| Crystal | Symmetry | System | Theory | Remark | Result | experimental value |
|---|---|---|---|---|---|---|
| MgHfN2 | R-3m | - | time-dependent LDA | - | TDDFT principal electron energy-loss peak position 21.1 eV | - |
| Rb$_3$I$_2$ | R$\bar{3}$m | - | optB86b-vdW | - | density ρ 2.94 g/cm^3; E$_{compound}$ − E$_{competing}$ phases 43 meV atom⁻¹; Fermi-level density of states 0.21 per eV per atom | - |
| YTaO$_4$ | P$\bar{4}$m2 | - | HSE06@PBE | - | computed band-gap energy 4.37 eV | YTaO4 (phase not stated): optical gap 5.1 eV (absorbance spectrum) |
| CsNbBr$_6$ | C2/c | - | DFT-HSE06 | - | computed E$_g$ (direct) 2.39 eV | - |
| BaCO$_3$ | Pmmn | - | DFT-r2SCAN | - | cell volume per atom 13.3 A^3/atom | BaCO3 (Pnma): volume 15.19 Å³/atom (diffraction) |
| Eu$_2$SiO$_4$ | Fddd | - | DFT-r2SCAN | - | total magnetic moment per atom 2.00 μB per atom | Eu2SiO4 (orthorhombic, Pnma): saturation moment per atom 1.86 μB (single crystal, 0 K) |
| ScGaN$_2$ | P3m1 | (11$\bar{2}$0) surface, slab thickness = 8.4 Å | HSE03 | - | computed min. direct gap 2.613 eV | - |
| Pb$_2$SbO$_3$Cl | R3 | - | HSE06+D3 | - | formation energy -1.10 eV atom⁻¹ | - |
| Ga$_3$P$_2$Sb | I$\bar{4}$m2 | - | DFT-PBEsol | without LO-TO splitting | ω$_{max}$(Γ) 343 cm-1 | Ga3P2Sb (alloy, F-43m): highest zone-centre phonon 335 cm⁻¹ (film, Raman scattering) |
| LiPaO$_3$ | I4$_1$/amd | - | r²SCAN+rVV10 | - | density ρ 8.45 g/cm^3; E$_{compound}$ − E$_{competing}$ phases -34 meV atom⁻¹; cohesive energy E$_c$ 6.85 eV atom⁻¹ | - |
| NaBTeO5 | P-1 | - | DFT-r2SCAN | - | density ρ 4.96 g/cm^3; cohesive energy E$_c$ 4.66 eV atom⁻¹ | - |
| BiGaO$_3$ | Cm | - | r²SCAN, at 0 K, by one route | - | spontaneous electric polarisation (P$_s$) 153.0 μC cm⁻² | - |
| Rb$_2$LiCrF$_6$ | Fm$\bar{3}$m | - | r²SCAN+U | - | density ρ 4.20 g/cm^3 | - |
| TlTaS$_3$ | Pnma | - | DFT-r2SCAN | - | formation energy -0.96 eV atom⁻¹ | - |
| NbTaMo2 | Cmmm | - | revTPSS | - | DOS near E$_F$ (about ±0.2 eV) 0.661 states/eV per atom; ⟨v$_F$⟩ 6.300 10⁵ m/s | - |
| 4H-Ge | P6$_3$/mmc | - | DFT (LDA) | doubtful: the gap is so narrow that the bands may be crossed or inverted | computed band-gap energy 0.11 eV | - |
| LaOsSi | Pnma | NSP calculation | DFT-r2SCAN | - | density ρ 10.18 g/cm^3; cohesive energy E$_c$ 6.15 eV atom⁻¹; Fermi-level density of states 0.702 per eV per atom | - |
| BeSnF$_4$ | C2/c | - | r²SCAN+rVV10 | - | quadrupolar splitting (QS) of tin-119 3.64 mm/s | - |
| Cs$_2$SnCl$_4$ | I4/mmm | - | HSEsol | - | total magnetic moment per atom 0.00 μB per atom | - |
| AuCu3-type ScIn3 | Pm-3m | - | DFT-r2SCAN | - | DOS near E$_F$ (about ±0.2 eV) 0.461 states/eV per atom | - |
| BaNi$_3$Sb$_3$ | Pm$\bar{3}$ | - | DFT-r2SCAN | - | density ρ 6.78 g/cm^3; E$_{compound}$ − E$_{competing}$ phases 120 meV atom⁻¹; cohesive energy E$_c$ 3.76 eV atom⁻¹; Fermi-level density of states 0.78 per eV per atom | - |
| InTe-II | - | (111)-plane biaxial strain: -3% | DFT-r2SCAN | doubtful | energy difference ΔE with respect to the unstrained lattice 11.92 meV atom⁻¹ | - |
| Sm$_2$PaPO$_4$ | R$\bar{3}$m | - | DFT-r2SCAN | - | density ρ 8.06 g/cm^3 | - |
| antifluorite Mg$_2$Si | - | (110) surface, slab thickness = 11.2 Å | r²SCAN+D3(BJ) | - | surface electron affinity (EA) 3.48 eV | - |
| galena (PbS) | Fm-3m | - | GW (G0W0 from PBE) | - | computed band-gap energy 0.62 eV | band gap 0.41 eV (powder, diffuse reflectance) |
| GeS | R3m | - | r²SCAN+rVV10 | - | computed E$_g$ (freestanding monolayer) 2.83 eV | - |
| Al$_2$CrO$_4$ | Imma | - | DFT-r2SCAN | - | formation energy -2.76 eV atom⁻¹ | - |
| Heusler MgNi$_2$Sn | - | - | DFT-PBE | - | cell volume per atom 14.8 A^3/atom | volume 14.17 Å³/atom (diffraction) |
| LiNi$_2$Sn | Fm$\bar{3}$m | - | DFT-PBEsol | - | cell volume per atom 12.9 A^3/atom | volume 13.25 Å³/atom (diffraction) |
| YGa$_3$Al$_4$N$_8$ | Cm | - | DFT-r2SCAN | - | average of the 4 shortest interatomic distances from the Y site 2.157 angstrom | - |
| C$_{12}$N$_8$S$_2$ | C2/m | - | r²SCAN+D4 | - | density ρ 1.67 g/cm^3; E$_{compound}$ − E$_{competing}$ phases 454 meV atom⁻¹ | - |
| KNa$_2$Bi$_3$ | P4/mmm | - | r²SCAN+rVV10 | - | minimum plasma frequency over polarization directions 1.83 eV; solar absorptance α$_s$ (flat surface) 28 %; negative of the ratio of the real to the imaginary part of the permittivity at 555 nm 7.34; reflectance R at λ = 555 nm 71 %; polarization contrast in reflectance at 555 nm 75 points | - |